## tetragonal Rb₂NpO₄ in I4/mmm, tetragonal
r²SCAN+rVV10 results
average volume per atom: 18.3 A^3/atom

## triclinic NaFe₂I₂Br₆ in P-1, triclinic
r²SCAN+U+rVV10 results
average volume per atom: 36.3 A^3/atom

## trigonal TiW₃S₇Se in P3m1, trigonal
GFN1-xTB (tight binding) results
remark: doubtful: it relaxed to a cell whose proportions differ from the given one's by over 8%
average volume per atom: 17.0 A^3/atom

## triclinic Ag₂Cu₃O₆ in P-1, triclinic
DFT-r2SCAN results
average volume per atom: 12.3 A^3/atom

## KNd(SO4)2 in P-1
DFT-r2SCAN results
average volume per atom: 13.2 A^3/atom
measured: volume = 13.70 Å³/atom (diffraction)

## trigonal AgCu₈ in P-31m, trigonal, -0.5% uniaxial deformation along [1-100]
PET-OMat-S (machine-learned potential) results
average volume per atom: 12.5 A^3/atom

## tetragonal AlNbO₄ in I4₁md, tetragonal
DFT-r2SCAN results
average volume per atom: 10.3 A^3/atom

## Pb2MgZnSe4 in Pm
DFT-HSE06 results
average volume per atom: 31.3 A^3/atom